Calculated properties

- CoLiNa2H6 [P-3m1, no. 164], neutral Li-on-Co antisite (Li_Co), supercell of 60 atoms: HSE06 mean radial shift ⟨Δr⟩ of the defect's first neighbours (negative if inward) 0.205 Å, maximum atomic displacement in the host lattice 0.214 Å
- AlIrNiSc [F-43m, no. 216]: r²SCAN n(Sc 3d) per atom summed over filled states 2.0, DOS-weighted average of E − E_F over occupied Sc 3d states -2.97 eV, n(Ni 3d) per atom summed over filled states 8.9, DOS-weighted average of E − E_F over occupied Ni 3d states -2.13 eV, n(Ir 5d) per atom summed over filled states 8.1, DOS-weighted average of E − E_F over occupied Ir 5d states -3.23 eV
- Zr3Rh2Pd [Cmmm]: r²SCAN electric field gradient (EFG) V_zz at rhodium nuclei 1.19 ×10²¹ V/m², quadrupole asymmetry parameter for rhodium 0.27, electric field gradient (EFG) V_zz at palladium nuclei 1.56 ×10²¹ V/m², quadrupole asymmetry parameter for palladium 0.64, magnitude of the Pd quadrupole coupling constant 24.9 MHz, highest pure quadrupole resonance frequency of palladium 7.00 MHz
- In2Au4Sr3 [C2/m, no. 12]: r²SCAN imaginary part of the dielectric constant due to interband transitions at 3 eV 7.2, imaginary part of the dielectric constant due to interband transitions at 5 eV 5.4
- enstatite (magnesium metasilicate), Mg-on-Si antisite (Mg_Si), 8c site (0.2, 0.03, 0.84): r²SCAN with HSE06 band edges zero-phonon line energy E_ZPL for capture of an electron by the defect with charge -1 3.77 eV, relaxation energy for electron capture in charge state -1 1.29 eV, average phonon energy for electron capture in charge state -1 74 meV, S (Huang–Rhys, lower bound) for e⁻ capture at q = -1 17.3, classical barrier for nonradiative electron capture in the -1 charge state 1.19 eV, peak photon energy emitted if electron capture by the -1 charge state is radiative 2.47 eV
- Ca5BaTe6 [C2/m, no. 12]: r²SCAN+rVV10 elastic constant C46 9.8 GPa
- W4MoCr [P4/mmm]: r²SCAN shear modulus μ 143 GPa, elastic modulus (E) 370 GPa, Poisson's ratio ν 0.30, crystal density 16.1 g cm⁻³, bulk modulus under hydrostatic loading 302 GPa, universal anisotropy factor A_U 0.10
- AgTl3P2Se2 [P-4m2]: LDA atomic volume 27.0 Å3/atom
- SnCa3Te4 [P4/mmm, no. 123], Ca vacancy defect (Vac_Ca), crystallographic site 1a located at 0, 0, 0: r²SCAN+rVV10 with HSE06 band edges acceptor ionization energy (-/0) 0.00 eV, (-/0) CTL below the CBM 0.97 eV, (2-/-) CTL above the VBM 0.00 eV, (2-/-) CTL below the CBM 0.97 eV
- MgBi2Se4 [R-3m, no. 166], Al dopant on a Mg site (Al_Mg): HSE06 (0/+) CTL above the VBM 1.20 eV, donor ionization energy (0/+) 0.00 eV
- PtTi3C2 [P63/mmc, no. 194], neutral C vacancy defect (Vac_C), 48-site supercell, all Δμ = 0 relative to the elemental phases: HSE06 (remark: doubtful: it includes the strain energy of another functional's geometry) E_f 2.31 eV
- Lu2CaO4 [Pnma, no. 62]: r²SCAN0 atomic volume 13.1 Å3/atom; vs measured: volume 13.29 Å³/atom (diffraction)
- Ga4Sc2La(100) [Immm, no. 71], 8.1 Å thick layer: HSE03 work function Φ 3.66 eV
- cadmium germanium diphosphide [Amm2, no. 38]: r²SCAN-L (remark: doubtful: it includes the strain energy of another functional's geometry) E_form -0.02 eV/atom; vs measured: CdGeP2 (I-42d): formation enthalpy -97.2 kJ/mol
- Au2SmSi2 [I4/mmm, no. 139]: r²SCAN imaginary part of the dielectric constant due to interband transitions at 0.5 eV 5.4, imaginary part of the dielectric constant due to interband transitions at 0.75 eV 22, imaginary part of the dielectric constant due to interband transitions at 1 eV 27, imaginary part of the dielectric constant due to interband transitions at 1.25 eV 26, imaginary part of the dielectric constant due to interband transitions at 1.5 eV 21, imaginary part of the dielectric constant due to interband transitions at 2 eV 17
- AlCr8Ta3 [P3m1, no. 156]: r²SCAN atomic volume 13.4 Å3/atom
- rutile SnO2 [P42/mnm], Al on Sn's site next to In on Sn's site: HSE06 (remark: the host may rearrange around Al_Sn–In_Sn(+1)) (0/+) CTL above the VBM 0.76 eV, donor ionization energy (0/+) 2.08 eV
- lanthanum zirconium oxide pyrochlore, Mg dopant on a La site (Mg_La): HSE06 (+/2+) CTL above the VBM 0.61 eV, (+/2+) CTL below the CBM 5.00 eV, (-/+) CTL above the VBM 0.85 eV, (-/+) CTL below the CBM 4.75 eV
- Ni3BrCl7 [Cm, no. 8]: r²SCAN+U+rVV10 atomic volume 21.1 Å3/atom
- Cu2Ta [Fmmm, no. 69]: AM05 density of states within about 0.4 eV of the Fermi energy 0.740 states/eV per atom
- In2AgMgSc4 [R-3m, no. 166]: r²SCAN crystal density 5.16 g cm⁻³
- SrCoGa4 [Pmma]: r²SCAN E_form -0.35 eV/atom
- CuRuNiNb [Pmmm, no. 47]: r²SCAN computed band-gap energy 0.00 eV
- LiYF4 [I41/a]: r²SCAN E_form -4.06 eV/atom
- CuAu-ordered CuAlSe2 [P-4m2], electrons: r²SCAN+SOC S (300 K, doping 1e+18 cm⁻³) -305 μV/K, S (300 K, doping 1e+19 cm⁻³) -130 μV/K, S (300 K, doping 1e+20 cm⁻³) -36 μV/K
- ScZr3Sn2 [P-4m2]: GGA-PBEsol atomic volume 22.3 Å3/atom
- SnS [P4/nmm]: r²SCAN+rVV10 ab-plane effective electron mass 1.0 m0, electron mass parallel to the c-axis 0.32 m0; vs measured: SnS (Pnma): electron mass 0.45 m_e (density-of-states, approximate)
- C14H16N6O2 [Cc, no. 9]: HSE06 computed band-gap energy 3.57 eV
- ruthenium diboride [Pmmn, no. 59], isolated Rh solute atom: r²SCAN (remark: it replaces Ru) enthalpy of dissolution per solute atom at saturation 0.66 eV, volume change of the host lattice 0.6 Å³ per solute atom
- La2MgSiO6 [R-3, no. 148]: SevenNet-0 (machine-learned potential) E_form -3.17 eV/atom
- BaCoN3 [C2/m]: r²SCAN shear modulus μ 12.5 GPa, elastic modulus (E) 34.3 GPa, Poisson's ratio ν 0.37, crystal density 4.20 g cm⁻³, bulk modulus under hydrostatic loading 40.9 GPa, universal anisotropy factor A_U 2.4
- LuP3O9 [Cc]: r²SCAN wavenumber ν̃ of the most intense IR line 1085 cm⁻¹, integrated intensity of the strongest infrared absorption band 1541 km/mol, IR intensity summed over all modes 10846 km/mol, highest polar LO phonon frequency 1332 cm⁻¹